First-principles data

| Formula | Space group | System | Method | Remark | Result | lab value |
|---|---|---|---|---|---|---|
| B2 LaAg | - | - | BLYP | - | isotropic shear modulus 14.7 GPa; isotropic Young's modulus 39.8 GPa; isotropic Poisson's ratio 0.355; elastic constant C11 60.9 GPa; elastic constant C12 38.1 GPa; elastic constant C13 38.1 GPa | C11 60.3 GPa (270 K, elastic constant measurement), C12 43.2 GPa (270 K, elastic constant measurement) |
| Fr3Rb5H8 | R-3m | - | r2SCAN+rVV10 | - | mean electron effective mass 0.50 electron masses | - |
| rhombohedral PrAlO3(10-11)/monoclinic La2Si2O7(001) | - | - | r2SCAN+rVV10 | - | work of separation 2.22 J/m²; shortest distance across 1.88 Å | - |
| GaIn2Sb3 | P3m1 | - | PBEsol | - | elastic constant C33 86.44 GPa; elastic constant C44 20.42 GPa; Poisson's ratio (Hill average) 0.284; Vickers hardness (empirical estimate) 3.428 GPa; longitudinal speed of sound in a polycrystal 3.655 km/s; transverse speed of sound in a polycrystal 2.007 km/s | - |
| La4SbTe2S | P2/m | - | r2SCAN+rVV10 | - | absorption of a small sphere in water (400 to 700 nm) 12 μm²/μm³; absorption of a small sphere in water (700 to 1350 nm) 19 μm²/μm³ | - |
| Zr5Sn3O | P6_3/mcm | - | r²SCAN | - | formation energy -1.14 eV per atom | - |
| Na3Li2IO6 | C2/m | - | HSE06 | - | computed band gap 4.22 eV | - |
| CsNbB2O6 | Pmn21 | F on O's site, site 2a at 0 0.94 0.39 | r2SCAN with HSE06 band edges | further charges may be stable; Its formation energy is below zero at every Fermi level, so either the crystal takes up this defect in bulk, or a competing phase that would limit it isn't listed | unpaired electrons (charge +1) 0.00; unpaired electrons (charge 0) 1 | - |
| CoP3O9 | P-1 | - | r2SCAN+U shifted to the HSE06 gap | - | refractive index at long wavelengths 1.76; electronic permittivity 3.11; refractive index at 589 nm 1.86; birefringence at long wavelengths 0.250; birefringence at 589 nm 0.415; onset of direct absorption at 1 per μm 2.73 eV | - |
| ScInTe3 | Cmc2_1 | native tellurium interstitial (Te(i)), under the most favorable growth conditions for the defect | r2SCAN+rVV10 with HSE06 band edges | further charges may be stable | formation energy with Fermi level in mid gap 1.77 eV | - |
| amorphous Ge0.3Sb0.15Te0.18Se0.37 | - | - | r²SCAN | a learned potential made the glass | static dielectric constant 21.911 | - |
| Ge5Si4C3 | Pm | strained +3.6% in shear between [001] and [010] | LDA | - | computed band gap 0.00 eV | - |